First-principles data

γ-lithium metaborate / rev-vdW-DF2 / magnetic moment per atom 0.00 Bohr magnetons per atom
Lu2 O5 Ti1 in P21/m, monoclinic / DFT (PBE) / calculated smallest direct band-gap energy Eg,dir 3.26 eV
ordered LuSn1.5Ge0.5 in I41md, tetragonal / DFT (r2SCAN) / crystal density 9.09 g/cm³ / cohesive energy per atom 4.23 eV atom⁻¹ / total DOS at the Fermi energy 0.379 per eV per atom
ZrTe2 in P-3m1, sheet, 3 layers / DFT-LDA / cleavage energy 0.32 J m⁻²
cristobalite-type boron arsenate in I-4, tetragonal, +0.5% biaxial strain in the (001) plane / DFT (PBEsol) / G_VRH 40.81 GPa / E_VRH 96.75 GPa / C11 113.3 GPa / C12 -12.83 GPa / C13 43.22 GPa
As2 Ca1 Pd2 in P4/mmm, tetragonal / PBEsol, harmonic / PBEsol frequency of the lowest zone-center optical mode (imaginary given as negative) 91 cm^-1 / PBEsol maximum zone-center phonon frequency without the nonanalytic term 232 cm^-1 / lowest cell-doubling zone-boundary phonon frequency from PBEsol (imaginary frequencies given as negative) -45 cm^-1 / most negative phonon frequency (PBEsol, 0 if no imaginary modes) -45 cm^-1 / PBEsol highest phonon frequency ω_max 254 cm^-1
TaCo2Al in P4/mmm / AM05 / V/N 12.4 Å³/atom
RbK3I4 in Pm-3m / PET-OMAD-S (machine-learned potential) / bulk modulus B 11 GPa
B1 potassium fluoride / DFT-LDA / V/N 17.3 Å³/atom; vs measured: volume = 19.11 Å³/atom (diffraction)
Ga1 Re1 V6 in Pm-3, cubic / DFT (r2SCAN) / V/N 13.5 Å³/atom
Li2NiO3 in C2/m / DFT (r2SCAN) / modulus of rigidity 91 GPa / Young's modulus E 223 GPa
Mo2 S3 Te5 W2 in Pm, monoclinic, -1.5% uniaxial strain along [100] / PBE+D3(BJ) / V/N 21.7 Å³/atom